Computed values

Compound, Space group, Case, Functional, Surface ionization potential [eV], measured
CsOH·3H2O(100), No. 14, "a half layer of H termination above a half layer of O, a half layer of H and 2 H, from the bulk band edges", r²SCAN+rVV10, 6.79, -
Be2PN3, Cmc21, "(110) surface, ending in BePN2 over BeN, from the bulk band edges", hybrid DFT (HSE06), 7.58, -
YMoN3, Ama2, "(100) surface, 7.4 Å film", TASK, 4.29, -
LaNb3O9, C2/m, "(110) surface, ending in 2 O (out of NbO2) over O, Nb (out of NbO2), LaO, NbO2, O, NbO2, LaO, NbO2, O, NbO2 and O, from the bulk band edges", DFT (r2SCAN), 6.95, -
BiAsO4, P21/c, "(011) surface, ending in O over O and BiAs, from the bulk band edges", hybrid DFT (HSE06), 8.57, -
AgZnGaTe3, Cm, "(010) surface, 8.7 Å film", mTASK, 5.23, -
ordered Mg0.25Hg0.5Cd0.25S(102), No. 121, "MgHg2CdS4 termination above MgHg2CdS4, from the bulk band edges", r²SCAN+rVV10, 6.13, -
Ba2InGaO5, Imma, "(130) surface, ending in half a plane of Ga over O, from the bulk band edges", hybrid DFT (HSE06), 4.92, -
yttrium ruthenium oxide Y5Ru2O12, No. 12, "(100) face, Y termination above Y and 2 O, from the bulk band edges", DFT (r2SCAN), 3.55, -
strontium palladium telluride SrPdTe, No. 187, "(11-20) face, 6.9 Å thick layer", DFT (r2SCAN), 4.00, -
tin(II) iodide(001), No. 12, "a half layer of Sn termination above I, from the bulk band edges", hybrid DFT (HSE06), 5.53, "SnI2 (C2/m): surface ionisation energy 5.64 eV (film, UPS)"
ordered MgSiAs1.5P0.5(100), No. 5, "a half layer of As termination above MgSi, from the bulk band edges", hybrid DFT (HSE06), 5.82, -
ordered Rb0.8K0.2I(110), No. 139, 14.5 Å thick layer, hybrid DFT (HSE06), 6.28, -
tin tetraborate(100), No. 31, "a half layer of SnO termination above B, from the bulk band edges", hybrid DFT (HSE06), 6.03, -
NaMoSbO5(100), No. 14, "O termination above Na, from the bulk band edges", DFT (r2SCAN), 6.97, -
yttrium molybdenum oxide YMoO4, No. 15, "(010) face, 2 O termination above Y, from the bulk band edges", hybrid DFT (HSE06), 5.90, -